{"compound": "Mo2SiO8", "space_group": "P2/c, monoclinic", "method": "HSE", "magnetic moment [Bohr magnetons per atom]": 0.00}
{"compound": "calcite-type ScBO3", "system": "start: HSE06", "method": "G0W0@HSE06", "spin-orbit-corrected minimum direct gap from HSE06-based G₀W₀ [eV]": 8.16, "minimum direct gap minus fundamental gap (G0W0 on HSE06, with spin-orbit coupling) [eV]": 0.00}
{"compound": "Y3CoAg", "space_group": "P-1, triclinic", "method": "r²SCAN", "ħω_p [eV]": 1.94, "root-mean-square Fermi velocity [×10⁵ m/s]": 2.10, "product of resistivity and mean free path [×10⁻¹⁶ Ω m²]": 29.4, "ωp,min [eV]": 1.58, "largest principal plasma frequency [eV]": 2.36, "product of resistivity and electron mean free path along the most favourable axis [×10⁻¹⁶ Ω m²]": 20.1}
{"compound": "ordered Sr0.5Ca0.5AuAs", "space_group": "Imm2, orthorhombic", "method": "GGA-PBEsol", "atomic volume [Å3/atom]": 22.9}
{"compound": "Cr2Co5Ir", "space_group": "Amm2", "method": "r²SCAN", "Ir atomic magnetic moment μ(Ir) [μB]": 0.46}
{"compound": "ScAsS", "space_group": "P4/nmm, tetragonal", "method": "r²SCAN", "real part of the dielectric function at 633 nm": 3.4, "Im(ε) at 633 nm": 12}
{"compound": "ordered Hg0.5Cd0.5InI2", "space_group": "C2/m, monoclinic", "method": "r2SCAN+rVV10", "electron effective mass m* [m0]": 0.55}
{"compound": "BaZr4(PO4)6", "space_group": "R-3, rhombohedral", "system": "barium interstitial", "method": "r2SCAN with HSE06 band edges", "remark": "further charges may be stable", "zero-phonon energy for hole capture at a centre of charge +1 [eV]": 5.51, "relaxation energy E_rel (hole capture, initial charge +1) [eV]": 0.58, "mean phonon energy Eph for capture of a hole by the +1 charge state [meV]": 101, "lower bound on the Huang–Rhys factor S for hole capture in charge state +1": 5.7, "ΔEb (classical, nonradiative hole capture, q = +1) [eV]": 10.56, "peak emission energy Eem for hole capture at charge +1 (if radiative) [eV]": 4.94}
{"compound": "Zn3Al2S6", "space_group": "R3, rhombohedral", "system": "holes", "method": "r2SCAN + spin-orbit coupling", "max. power factor/τ (T = 300 K) [×10¹⁰ W/(m K² s)]": 11, "max. power factor/τ (T = 600 K) [×10¹⁰ W/(m K² s)]": 23, "max. power factor/τ (T = 900 K) [×10¹⁰ W/(m K² s)]": 32}
{"compound": "AcCrUO6", "space_group": "P-31c, trigonal", "method": "r2SCAN+U", "largest magnetic moment from the spin density integrated over an atomic sphere [μB]": 2.41}
{"compound": "TiNb3", "space_group": "P4/mmm, tetragonal", "method": "r²SCAN", "E_form [eV/atom]": 0.04}
{"compound": "Fe2MnAl", "space_group": "P4mm, tetragonal", "method": "r²SCAN", "G-modulus [GPa]": 49.9, "E [GPa]": 131, "Poisson's ratio ν": 0.31, "theoretical density [g/cm^3]": 6.30, "bulk modulus (K) [GPa]": 116, "A^U": 5.8}
{"compound": "Ag3IrCl8", "space_group": "C222", "method": "r2SCAN+rVV10", "Ag-4d N(EF) per eV per Ag atom": 0.37, "Ir-5d N(EF) per eV per Ir atom": 0.69, "Cl-3p N(EF) per eV per Cl atom": 0.25}
{"compound": "SrMn7N10", "space_group": "Pc, monoclinic", "method": "r²SCAN", "Sr-4d N(EF) per eV per Sr atom": 0.023, "Mn-3d N(EF) per eV per Mn atom": 0.27, "N-2p N(EF) per eV per N atom": 0.090}
{"compound": "TaCl5", "space_group": "C2/m, monoclinic", "method": "r2SCAN+D3", "atomic volume [Å3/atom]": 26.6, "observed": "volume = 26.38 Å³/atom (193 K, diffraction)"}
{"compound": "CsLiCdTe2", "space_group": "I-4m2", "method": "r²SCAN", "atomic volume [Å3/atom]": 34.5}
{"compound": "Ba2CuAgN", "space_group": "P4/mmm, tetragonal", "method": "HSE", "lowest zone-center optical phonon frequency (negative if imaginary) [1/cm]": 49.91}
{"compound": "Ca2LaSbO6", "space_group": "P21/c", "method": "r²SCAN", "hole effective mass at 3° from the normal to the ab plane [m0]": 1.3, "hole mass 3° off the a-axis [m0]": 4.5, "hole mass along the b-axis [m0]": 4.8}
{"compound": "GaSiO3", "space_group": "C2/c", "method": "r2SCAN+rVV10", "magnetic moment [Bohr magnetons per atom]": 0.00}
{"compound": "Mn2Ni3Ga (0001)", "space_group": "P-3m1, trigonal", "method": "r²SCAN", "workfunction [eV]": 4.82}
{"compound": "Be3SiPS2Cl3", "space_group": "C222, orthorhombic", "method": "r2SCAN+rVV10", "E_form [eV/atom]": -1.17}
{"compound": "ordered Mg0.2Zn0.8Te", "space_group": "R-3m, rhombohedral", "method": "r²SCAN", "electronic DOS in a window of about ±0.2 eV centered on the Fermi energy [states/eV per atom]": 0.343}
{"compound": "ScZrN", "space_group": "P-6m2", "method": "r²SCAN", "ħΩ_p [eV]": 2.2, "⟨v_F²⟩^(1/2) [×10⁶ m/s]": 0.31, "spin-summed density of states at the Fermi energy [per eV per atom]": 0.30, "EPC constant λ": 0.32, "electron–phonon transport coupling constant λtr": 0.28, "median phonon energy weighted by α_tr²F(ω)/ω [meV]": 13}
{"compound": "KMn(SeO4)2", "space_group": "P-1, triclinic", "method": "r²SCAN", "bulk modulus B [GPa]": 32}